formula & space group & case & theory & remark & result & lab value \\
\hline
RuFe$_{2}$V & #216 & - & DFT-r2SCAN & - & unscreened free-carrier plasma energy ħω_p 3.25 eV; first (lowest) plasmon energy 9.79 eV; α$_{s}$ (opaque sample) 38 %; visible transmittance T$_{vis}$ at a film thickness of 10 nm 13 %; mean interband ε″ (800–2500 nm) 52 & - \\
HfSi$_{2}$(010) [Cmcm]/In(001) [I4/mmm] & - & - & r²SCAN+rVV10 & - & d$_{min}$ (film–substrate) 2.68 Å & - \\
InGa3PSb2As & Pmm2 & -3% uniaxial strain along [001] & SevenNet-l3i5 (machine-learned potential) & without LO-TO splitting & highest phonon wavenumber at q = 0 (without LO–TO splitting) 319 cm-1 & - \\
Cd$_{7}$STe$_{6}$ & #160 & neutral vacancy on the tellurium sublattice (site 6 of 6), 42-atom cell, from the pure elements & DFT-PBEsol & - & energy of formation 2.42 eV & - \\
SnMgF$_{6}$ & #148 & (01$\bar{1}$2) slab, a half-occupied layer of F termination above 2 F and MgSn & DFT-r2SCAN & - & surface energy σ 0.47 J/m² & - \\
Sr2(CN2)Cl2 & C2/m & interstitial H & DD-RSH-CAM & - & (+1/−1) defect level above the top of the valence band 4.29 eV; (+1/−1) defect level below the bottom of the conduction band 2.83 eV & - \\
rock-salt VH & - & - & DFT-HSE06 & - & calculated bandgap 0.00 eV & - \\
ordered AgGaSe$_{1.5}$S$_{0.5}$ & #5 & - & DFT-r2SCAN & - & density of states effective mass for electrons 0.13 m0; conduction band effective density of states N$_{c}$ at 300 K 1.2e+18 cm^-3; energy of the next conduction band above the lowest one 1.70 eV; hole effective mass 0.68 m0; density-of-states mass m$_{d}$* for holes 0.82 m0; 300 K effective density of valence-band states N$_{V}$ 1.9e+19 cm^-3 & - \\
ZnCuCoZr$_{2}$ & #11 & - & DFT-r2SCAN & - & resistivity–mean free path product along the worst axis 31.6 ×10⁻¹⁶ Ω m² & - \\
Fe3Co4 & I4/mmm & - & DFT-r2SCAN & - & net magnetic moment μ 2.29 Bohr magnetons per atom & - \\
Al$_{4}$In$_{3}$MgBa$_{2}$ & #115 & - & DFT-r2SCAN & - & unscreened free-carrier plasma energy ħω_p 3.38 eV; lowest of the three principal unscreened plasma energies 1.53 eV; first (lowest) plasmon energy 11.15 eV; α$_{s}$ (opaque sample) 41 %; visible transmittance T$_{vis}$ at a film thickness of 10 nm 16 %; width of the hyperbolic region 0.06 eV & - \\
TaRb$_{3}$S$_{2}$Se$_{2}$ & #42 & - & AM05 & - & m$_{h}$* (harmonic average over directions) 1.420 m0 & - \\
BaYAuTe3 & Cmcm & - & r²SCAN+rVV10 & has imaginary modes; without LO-TO splitting & highest phonon wavenumber at q = 0 (without LO–TO splitting) 166 cm-1 & - \\
rock-salt InAs & Fm-3m & +1% biaxial strain in the (001) plane & GFN1-xTB (tight binding) & without LO-TO splitting & highest phonon wavenumber at q = 0 (without LO–TO splitting) 209 cm-1 & unstrained InAs (zincblende, F-43m): highest zone-centre phonon = 217.4 cm⁻¹ (300 K, polarized micro-Raman) \\
Ni$_{3}$MgLi$_{4}$O$_{8}$ & #13 & - & r²SCAN+U & - & closest Ni–O contact distance 1.88 Å; closest Li–O contact distance 1.97 Å; closest Mg–O contact distance 2.01 Å & - \\
Fe6AlSi & P4/mmm & - & DFT-r2SCAN & - & abs. cross section per particle volume (small sphere in water, 400–700 nm) 15 μm²/μm³; abs. cross section per particle volume (small sphere in water, 700–1350 nm) 3.6 μm²/μm³ & - \\